RuNiBa3SbO9 [P-3m1, no. 164] / r²SCAN+U / bulk over shear modulus: 2.06 / longitudinal sound speed: 5.46 km/s / transverse sound speed: 2.97 km/s / mean sound speed: 3.31 km/s / Debye temperature: 409 K / minimum lattice thermal conductivity: 1.1 W/(m K)
In2Mg3F8 [C2/m, no. 12], electrons in the conduction band / HSE06 + spin-orbit coupling / Seebeck coefficient at 600 K (doping 1e+18 per cm³): -669 μV/K / Seebeck coefficient at 600 K (doping 1e+19 per cm³): -471 μV/K / Seebeck coefficient at 600 K (doping 1e+20 per cm³): -277 μV/K / Seebeck coefficient at 600 K (doping 1e+21 per cm³): -101 μV/K
IrZn2MgO6 [R3, no. 146] / DFT-r2SCAN / electron density of states mass: 2.8 m_e / effective density of conduction states at 300 K: 1.2e+20 per cm³ / distance to the next conduction band of its spin: 0.24 eV / hole mass: 2.5 m_e / hole density of states mass: 3.7 m_e / effective density of valence states at 300 K: 1.8e+20 per cm³
epsilon-InSe / DFT-r2SCAN / mean electronic permittivity: 7.20 / mean static permittivity: 9.7 / mean polar phonon: 25 meV / mean phonon: 16 meV; vs expt.: InSe (layered, R3m): electronic permittivity 7.34 (in the basal plane, reflectivity); InSe (phase not stated): static permittivity 10.6
Al6ZrSc5 [Immm, no. 71] / DFT-r2SCAN / plasma frequency: 2.82 eV / rms Fermi velocity: 3.62 ×10⁵ m/s / resistivity times mean free path: 24.9 ×10⁻¹⁶ Ω m² / lowest plasma frequency: 2.42 eV / highest plasma frequency: 3.05 eV / resistivity times mean free path along best axis: 21.8 ×10⁻¹⁶ Ω m²
antimonselite (Sb2Se3) / DFT-HSE06 / calculated band gap: 1.40 eV; vs expt.: band gap 1.2 eV (orthorhombic, 0 K, approximate)
a-Si21Se79 / r²SCAN+rVV10 (remark: a learned potential made the glass; this method failed its lab check; its conductivities tend to be low) / Allen-Feldman thermal conductivity at 300 K: 0.136 W/(m K) / thermal diffusivity at 300 K: 0.111 mm²/s
NaK2BP2 [C2/m, no. 12], hole carriers / r²SCAN + spin-orbit coupling / Seebeck coefficient at 600 K (doping 1e+18 per cm³): 693 μV/K / Seebeck coefficient at 600 K (doping 1e+19 per cm³): 495 μV/K / Seebeck coefficient at 600 K (doping 1e+20 per cm³): 298 μV/K / Seebeck coefficient at 600 K (doping 1e+21 per cm³): 109 μV/K
Ni5SiSe2 [I4/mmm, no. 139], 2D form, 2L / v2-sregTM / density of states within about 0.2 eV of the Fermi level: 0.565 states/eV per atom
TiSi on amorphous Al2O3 / r²SCAN with HSE06 band edges (remark: a learned potential made the glass; doubtful) / hole barrier: 4.51 eV
CoTb7I12 [R-3, no. 148], at 300 kelvin / r²SCAN+rVV10 / frequency below which heat is carried in 100 nm grains (50%): 22 cm-1 / frequency below which heat is carried in 100 nm grains (90%): 81 cm-1
GaCaSbO5 [C2/c, no. 15], hole carriers / HSE06 + spin-orbit coupling / Seebeck coefficient at 600 K (doping 1e+18 per cm³): 765 μV/K / Seebeck coefficient at 600 K (doping 1e+19 per cm³): 567 μV/K / Seebeck coefficient at 600 K (doping 1e+20 per cm³): 369 μV/K / Seebeck coefficient at 600 K (doping 1e+21 per cm³): 178 μV/K